Simulation summary

With MACE-MPA-0 (machine-learned potential), we obtain for ordered Sc0.5Al0.5N [P4/mmm, tetragonal] (remark: without LO-TO splitting) a highest zone-center phonon frequency of 553 cm-1.

With PET-OMAD-S (machine-learned potential), we obtain for YNaAsBr [R3m, rhombohedral] (remark: without LO-TO splitting) a highest zone-center phonon frequency of 207 cm-1.

Calculations on AgPO3 [P21/c, monoclinic] with r2SCAN+rVV10 (remark: without LO-TO splitting) yield a highest zone-center phonon frequency of 1240 cm-1.

With GGA-PBEsol, we obtain for TaAlN2 [P3m1] (remark: without LO-TO splitting) a highest zone-center phonon frequency of 677 cm-1.

Calculations on ScO2H [Cmc21, orthorhombic] with r²SCAN (remark: without LO-TO splitting) yield a highest zone-center phonon frequency of 3353 cm-1.

With GGA-PBEsol, we obtain for Ga2AlAs2Sb [I-4m2] (remark: without LO-TO splitting) a highest zone-center phonon frequency of 354 cm-1.

When PdS (tetragonal PdS, P42/m) is measured, the highest zone-centre phonon is 400.1 cm⁻¹ (ceramic, 10 K, Raman scattering). Calculations on PdS [P42/mmc, tetragonal] with GGA-PBE (remark: without LO-TO splitting) yield a highest zone-center phonon frequency of 390 cm-1.

With GGA-PBEsol, we obtain for TiLiO2 [I41/amd, tetragonal] (remark: without LO-TO splitting) a highest zone-center phonon frequency of 516 cm-1.